Computed values

K3LuGe2O7 (P63/mmc) by HSE06 hybrid DFT -> calculated band-gap energy 4.83 eV
tetragonal Ni12AlP3 (nickel aluminum phosphide) (P4/mmm), +1.6% biaxial strain in (100), no Poisson relaxation by GGA-PBEsol -> calculated band-gap energy 0.00 eV
orthorhombic intermetallic Zr2Ir5Al (Pbam) by r2SCAN meta-GGA -> calculated band-gap energy 0.00 eV
rhombohedral intermetallic CrNiCo4Al2 (R-3m) by HSE12 -> calculated band-gap energy 0.00 eV
tetragonal B2AsP (P-4m2) by DFT-LDA -> calculated band-gap energy 0.92 eV
Hf8NiCu3 (P4/mmm) by HSE06 hybrid DFT -> calculated band-gap energy 0.00 eV
orthorhombic CsCeScS5 (cesium cerium scandium sulfide) (Cmcm) by HSE06 hybrid DFT -> calculated band-gap energy 1.70 eV
tetragonal intermetallic CaRhSn5 (P4/mmm) by HSE06 hybrid DFT -> calculated band-gap energy 0.00 eV
tetragonal lanthanum vanadate by HSEsol -> calculated band-gap energy 4.47 eV [experiment: LaVO4 (monoclinic monazite, P21/c): band gap 3.5 eV (powder)]
orthorhombic OsBr2Cl2 (Cmmm) by HSE06 hybrid DFT -> calculated band-gap energy 1.74 eV
orthorhombic Th(CN2)2 (Fddd) by DD-r²SCANH with spin-orbit coupling -> calculated band-gap energy 5.16 eV
orthorhombic MgGa2SiAs4 (Ama2) by HSE06 hybrid DFT -> calculated band-gap energy 0.78 eV